Simulation summary

formula & symmetry & case & functional & result & observed \\
\hline
Zn₂HgTe₃ & #5 & - & DFT-r2SCAN & unit-cell edge length a 7.823 angstrom; unit cell dimension b 4.276 angstrom; c-axis length 10.11 angstrom; density 7.032 g/cm^3; average nearest-neighbor distance ⟨d_NN⟩ 2.676 angstrom; β (conventional cell) 93.77 deg & - \\
SnP₂S₆ & #146 & - & DFT-PBE & unit-cell edge length a 6.142 angstrom; c-axis length 22.475 angstrom & a = 5.999, c = 19.424 Å (layered rhombohedral R3, hexagonal setting) \\
Sc2TiRh3 & P4/mmm & - & DFT-r2SCAN & unit-cell edge length a 3.134 angstrom; c-axis length 9.766 angstrom; density 7.728 g/cm^3; average nearest-neighbor distance ⟨d_NN⟩ 2.715 angstrom & - \\
BiSb₃Te₆ & #8 & - & rVV10 & unit-cell edge length a 22.57 angstrom; unit cell dimension b 4.381 angstrom; c-axis length 7.597 angstrom; density 6.290 g/cm^3; average nearest-neighbor distance ⟨d_NN⟩ 3.080 angstrom; β (conventional cell) 109.6 deg & - \\
SnGe2STe2 & P-3m1 & - & DFT-r2SCAN & unit-cell edge length a 4.177 angstrom; c-axis length 10.26 angstrom; density 5.906 g/cm^3; average nearest-neighbor distance ⟨d_NN⟩ 2.905 angstrom; minimum first-shell coordination distance d_min of Sn 3.135 angstrom; first-shell Sn bond distance (max.) 3.135 angstrom & - \\
Zr6CN5 & C2/m & As substituting for N (site 2 of 3), 6.67% As & DFT-r2SCAN & unit-cell edge length a 5.711 angstrom; unit cell dimension b 9.900 angstrom; c-axis length 5.722 angstrom; mean distance between the dopant and its 6 nearest neighbours 2.511 angstrom; volumetric strain based on volume per atom 3.762 % & - \\
HfB₂ & #164 & Al(B), 1 in 36 & DFT-r2SCAN & unit-cell edge length a 3.162 angstrom; c-axis length 3.494 angstrom; mean distance between the dopant and its 3 nearest neighbours 1.997 angstrom; volumetric strain based on volume per atom 2.101 % & - \\
CuAu-ordered InCuS₂ & #115 & +1% uniaxial strain along [110] & DFT-HSE06 & unit-cell edge length a 3.954 angstrom; c-axis length 5.495 angstrom; density 4.687 g/cm^3; average nearest-neighbor distance ⟨d_NN⟩ 2.375 angstrom; minimum first-shell coordination distance d_min of S 2.341 angstrom; first-shell S bond distance (max.) 2.478 angstrom & unstrained InCuS2 (tetragonal, I-42d): density = 4.73 g/cm³; unstrained InCuS2 (P-4m2): a = 3.932, c = 5.498 Å (single crystal, single-crystal X-ray diffraction) \\
AlIn₂Sc₂N₅ & #160 & - & DFT-r2SCAN & unit-cell edge length a 3.180 angstrom; c-axis length 38.59 angstrom; density 6.140 g/cm^3; average nearest-neighbor distance ⟨d_NN⟩ 2.216 angstrom; minimum first-shell coordination distance d_min of In 2.293 angstrom; first-shell In bond distance (max.) 2.324 angstrom & - \\
AlSc₂ & #194 & - & HSE06+D3 & unit-cell edge length a 4.806 angstrom; c-axis length 6.047 angstrom & a = 4.888, c = 6.166 Å (Ni2In type, powder, X-ray diffraction) \\
CuBaSbSe₃ & #2 & Sn(Sb), 1 in 6 & DFT-r2SCAN & unit-cell edge length a 4.154 angstrom; unit cell dimension b 8.996 angstrom; c-axis length 9.234 angstrom; mean distance between the dopant and its 6 nearest neighbours 2.984 angstrom; volumetric strain based on volume per atom 1.704 % & - \\
GeSi₆C & #156 & - & DFT-r2SCAN & unit-cell edge length a 3.671 angstrom; c-axis length 12.27 angstrom; density 2.937 g/cm^3; average nearest-neighbor distance ⟨d_NN⟩ 2.194 angstrom & - \\
titanite-type CaSi2O5 & C2/c & - & optB86b-vdW & unit-cell edge length a 6.363 angstrom; unit cell dimension b 8.434 angstrom; c-axis length 6.581 angstrom; angle between the a and c axes 113.17 deg & a = 6.342 Å (single crystal, single-crystal X-ray diffraction at room pressure, on the paper's own axes) \\
Zn₃Hg₃S₄Se₂ & #156 & -1.5% uniaxial strain along [11-20] & DFT-HSE06 & unit-cell edge length a 4.067 angstrom; c-axis length 20.21 angstrom; density 6.287 g/cm^3; average nearest-neighbor distance ⟨d_NN⟩ 2.452 angstrom; minimum first-shell coordination distance d_min of Zn 2.334 angstrom; first-shell Zn bond distance (max.) 2.481 angstrom & - \\
Pb5(PO4)3Cl & P63/m & - & DFT (LDA) & unit-cell edge length a 9.838 angstrom; c-axis length 7.188 angstrom & a = 9.97, c = 7.32 Å (apatite) \\
BiAuPd₂ & #225 & - & DFT-r2SCAN & unit-cell edge length a 6.631 angstrom & - \\